[r2SCAN+rVV10] C₁₃H₁₀Cl₅NO (P1̄, no. 2): energy offset between the first and second valence bands = 0.15 eV
[DFT-r2SCAN] europium iridium oxide (Eu₃IrO₇) (Cmcm, no. 63): avg. Bader vol. (Eu) = 15.1 Å^3, avg. Bader vol. (Ir) = 11.2 Å^3, avg. Bader vol. (O) = 12.9 Å^3
[DFT-r2SCAN] calcium hafnium sulfide (Ca₂HfS₄) (Pbam, no. 55): elastic stiffness constant C44 = 41.8 GPa, elastic stiffness constant C55 = 35.9 GPa, elastic stiffness constant C66 = 35.7 GPa
[DFT-r2SCAN] ZrCoPd2 (P42/mmc): calculated band gap = 0.00 eV
[DFT-r2SCAN] SrMn2C2 (I4/mmm): ε_2^inter(3 eV) = 6.0, ε_2^inter(5 eV) = 8.0
[rigid-ion Morse (force field)] argutite (GeO₂) (remark: without LO-TO splitting): highest Γ-point phonon frequency = 974 cm⁻¹; vs observed: highest zone-centre phonon 873 cm⁻¹ (rutile-type, 300 K, micro-Raman spectroscopy)
[DFT-r2SCAN] vanadium carbide (V₂C) (P3̄m1, no. 164), calculated at 600 K: median heat-carrier speed in the most thermally conductive direction = 3.1 km/s, median τ_ph (heat carriers, highest-κ direction) = 12 ps
[r2SCAN+rVV10 with HSE06 band edges] BiOCl/GaTe bilayer: CBM of BiOCl relative to GaTe = -1.16 eV
[r2SCAN on a learned potential's paths] thiospinel NiRh₂S₄, migration of the S vacancy, path: the easiest: migration barrier E_m = 0.93 eV
[DFT-r2SCAN] zinc molybdenum nitride (Zn₄MoN₄) (P1, no. 1): ΔE_f = -0.27 eV per atom
[HSE06+SOC] CaZrGe₂O₇ (C2, no. 5), electron transport: Seebeck coefficient α for a doping density of 1e+18/cm³ at 600 K = -495 μV K⁻¹, Seebeck coefficient α for a doping density of 1e+19/cm³ at 600 K = -299 μV K⁻¹, Seebeck coefficient α for a doping density of 1e+20/cm³ at 600 K = -126 μV K⁻¹, Seebeck coefficient α for a doping density of 1e+21/cm³ at 600 K = -44 μV K⁻¹
[r2SCAN+rVV10] barium mercury tin telluride (BaHgSnTe₄) (Fdd2, no. 43), (331) surface: surface energy σ = 0.41 J m-2